Simulation summary

O₄PSc (Cmcm) was studied in DFT-r2SCAN, where its field gradient Vzz (Sc) equals -6.00 ×10²¹ V/m², its field gradient's asymmetry (Sc) equals 0.50, its quadrupole coupling size (Sc) equals 31.9 MHz, its highest NQR line (Sc) equals 6.66 MHz, its field gradient Vzz (P) equals -1.82 ×10²¹ V/m² and its field gradient's asymmetry (P) equals 0.57.
Within DFT-PBEsol, a neutral cobalt vacancy (V_Co) in ScFeCo₂C (scandium iron cobalt carbide) (P4/mmm) (cell size N_atoms = 30) is found to have a density of states within about 0.4 eV of the Fermi level of 0.784 states/eV per atom, a spin polarisation near the Fermi level of -20.37 %, a net spin moment of the cell of 4.932 μB and a largest spin moment on one atom of 0.605 μB.
Pu₃Rb₄SbTe₈ (R-3m) was studied in r2SCAN+rVV10, where its mean Bader basin volume (Rb) equals 30.1 Å³, its mean Bader basin volume (Pu) equals 23.7 Å³, its mean Bader basin volume (Sb) equals 25.8 Å³ and its mean Bader basin volume (Te) equals 49.2 Å³.
Within r2SCAN+rVV10, an In(101)/B-ended ReB₂(0001) (rhenium diboride structure) stack is found to have a work of separation of 1.23 J/m², a work of adhesion (at most twice the metal's surface energy) of 1.03 J/m², a contact angle of 0 degrees and a spacing of 2.43 Å.
BiFeO₃ (bismuth iron oxide) (P4mm) was studied in r2SCAN+U shifted to the HSE06 gap, where its refractive index at 589 nm (across c) equals 2.50 and its refractive index at 589 nm (along c) equals 2.44. Experimentally, BiFeO3 (R3c) has a refractive index of 2.6 (film, at 635 nm, approximate, on quartz, grown at 700 °C, transmission). Experimentally, BiFeO3 (rhombohedral 3m perovskite, R3c) has a refractive index of 2.836 (film, 47 nm, at 800 nm, in the basal plane, spectroscopic ellipsometry).
Within MVS, CsNaCrCl₆ (cesium sodium chromium chloride) (P312) (lattice fixed to that of CsNaMoCl₆) is found to have a density of states within about 0.2 eV of the Fermi level of 0.913 states/eV per atom, a spin polarisation near the Fermi level of 95.68 % and a largest spin moment on one atom of 2.473 μB.
YScCu₂O₄ (yttrium scandium copper oxide) (P-3m1) (-1.2% isotropic strain within the (0001) plane) was studied in DFT-r2SCAN (remark: doubtful), where its hole mass (harmonic mean over directions) equals 5.129 m_e.
Within DFT-r2SCAN, CrRu₅Si₄ (chromium ruthenium silicide) (P4/mmm) is found to have a field gradient Vzz (Cr) of 1.88 ×10²¹ V/m², a field gradient's asymmetry (Cr) of 0.00, a quadrupole coupling size (Cr) of 6.81 MHz and a highest NQR line (Cr) of 3.40 MHz.
TiNbPd2 (Pmmm) was studied in DFT-r2SCAN, where its quadrupole coupling size (Nb) equals 12.5 MHz, its highest NQR line (Nb) equals 2.06 MHz, its field gradient Vzz (Pd) equals -0.76 ×10²¹ V/m², its field gradient's asymmetry (Pd) equals 0.25, its quadrupole coupling size (Pd) equals 12.1 MHz and its highest NQR line (Pd) equals 3.60 MHz.
Within DFT-r2SCAN, Cd₄STe₃ (P-43m) is found to have a mean lattice thermal conductivity at 300 K of 4.005 W/(m K) and a mean lattice thermal conductivity at 300 K with a single isotope of each element of 4.052 W/(m K).
Within DFT-PBEsol, UNiP₂ (uranium nickel phosphide) (P4/nmm) (+1% isotropic strain within the (001) plane) is found to have a density of states within about 0.2 eV of the Fermi level of 1.255 states/eV per atom, a spin polarisation near the Fermi level of 64.24 %, a largest spin moment on one atom of 1.013 μB, an energy relative to the unstrained cell of 1.911 meV/atom and a mean in-plane stress, positive in tension of 2.049 GPa.
Within DFT-r2SCAN, intermetallic TiPd₃In₂ (Cmmm) is found to have a states at the Fermi level per eV per atom of its element (Ti 3d) of 0.96, a states at the Fermi level per eV per atom of its element (Pd 4d) of 0.16, a states at the Fermi level per eV per atom of its element (In 5s) of 0.049 and a states at the Fermi level per eV per atom of its element (In 5p) of 0.22.
Pb₃TiO₅ (lead titanium oxide) (P2₁) was studied in DFT-r2SCAN, where its electron mass (at 15° from [10−1]) equals 0.88 m_e, its electron mass (along b) equals 1.0 m_e and its electron mass (at 17° from [101]) equals 1.7 m_e.
BaFeF₅ (barium iron fluoride) (P2₁/c) was studied in DFT-HSE06, where its electronic permittivity equals 2.35, its refractive index equals 1.53, its birefringence equals 0.042, its reflectance below the gap equals 0.044 and its electronic polarisability equals 7.94 Å³ per formula unit.
Within DFT-r2SCAN, O₆Si₂Zr (C2/c) is found to have a bulk modulus of 100 GPa.
Ba₂O₂Se₂Sn (I4/mmm) was studied in DFT-r2SCAN, where its electron Frohlich coupling equals 1.08, its electron polaron binding equals 41 meV, its electron polaron mass equals 0.25 m_e, its hole Frohlich coupling equals 2.12, its hole polaron binding equals 79 meV and its hole polaron mass equals 1.3 m_e.
intermetallic NiCu₃ (P2/m) was studied in DFT-r2SCAN (remark: elastically unstable), where its elastic constant (C46) equals -63.2 GPa.
Within DFT (LDA), cubic Nb₃Sn (uniaxial [111] strain of +2%) is found to have a density of states within about 0.2 eV of the Fermi level of 1.360 states/eV per atom, an energy relative to the unstrained cell of 1.188 meV/atom and a uniaxial stress, positive in tension of 1.121 GPa.
Cl₈Ge₂KSc (P-1) was studied in r2SCAN+rVV10, where its energy above hull equals 48 meV/atom, its cohesive energy equals 3.65 eV/atom and its density equals 2.66 g/cm³.
Within r2SCAN+rVV10, the NaCl(100)/KBiS₂(10-11) interface is found to have a work of separation of 0.218 J/m², a shortest distance across of 2.99 Å and an interface dipole of -0.175 eV.
Within r2SCAN + spin-orbit coupling, C₁₇H₁₅NS (P2₁) is found to have a r2SCAN gap with the coupling of 2.69 eV.
Within DFT-r2SCAN, NiZn5 (P-62m) is found to have a permittivity at 633 nm (ε1) of 1.5 and a permittivity at 633 nm (ε2) of 14.
the SrZn₂As₂(0001)/Ge(111) interface was studied in r2SCAN+rVV10, where its shortest distance across equals 2.46 Å.
La2TiIr3P4 (P-4m2) was studied in DFT-r2SCAN, where its plasma frequency equals 2.93 eV, its rms Fermi velocity equals 5.12 ×10⁵ m/s, its resistivity times mean free path equals 34.0 ×10⁻¹⁶ Ω m², its lowest plasma frequency equals 0.58 eV, its highest plasma frequency equals 3.57 eV and its resistivity times mean free path along best axis equals 23.4 ×10⁻¹⁶ Ω m².
intermetallic BaNi₆Ga₁₂ (R-3m) was studied in DFT-r2SCAN, where its mean Bader charge (Ba) equals 1.23 e, its mean Bader charge (Ni) equals -0.53 e and its mean Bader charge (Ga) equals 0.16 e.
intermetallic Mg₂RhAl₃ (P6₃/mmc) was studied in DFT-r2SCAN, where its nearest neighbours (Rh–Al) equals 2.58 Å and its nearest neighbours (Mg–Al) equals 3.00 Å.
Within DFT-r2SCAN, HfCuGe (hafnium copper germanide) (I4/mmm) is found to have a field gradient Vzz (Hf) of -0.61 ×10²¹ V/m², a field gradient's asymmetry (Hf) of 0.00, a quadrupole coupling size (Hf) of 49.9 MHz, a highest NQR line (Hf) of 10.7 MHz, a field gradient Vzz (Cu) of -1.35 ×10²¹ V/m² and a field gradient's asymmetry (Cu) of 0.86.
Within DFT-PBEsol, C₆HfSi₅ (R3) (-3% isotropic strain within the (0001) plane) is found to have a lowest optical phonon at the zone centre (negative if imaginary) of 131.3 cm⁻¹, a mean electronic relative permittivity of 8.812, a long-wavelength refractive index (mean over directions) of 2.969 and a birefringence (extraordinary less ordinary index) of 0.076.
Within DFT-r2SCAN, TbMn₂Si₂ (terbium manganese silicide) (I4/mmm) is found to have a zero point swelling of 0.63 % of volume, a volume at 300 K of 16.85 Å³/atom, a density at 300 K of 6.41 g/cm³, a static bulk modulus of 86 GPa, a bulk modulus at 0 K of 85 GPa and a bulk modulus at 300 K of 83 GPa.
FMoSe₂ (R-3m) was studied in PBEsol+DMFT, where its largest lasting moment of a d shell in the paramagnet equals 0.127 μB, its largest instantaneous moment of a d shell equals 1.806 μB and its mass enhancement of the quasiparticles equals 1.096.
Within DFT-r2SCAN, Cd₃IrO₆ (cadmium iridium oxide) (Ia-3) is found to have a formation energy of -1.0 eV per atom.
MgCo2(PO4)2 (C2/c) was studied in r2SCAN+U, where its other spins edge below the valence band top equals 0.25 eV and its other spins edge above the conduction band bottom equals 1.02 eV.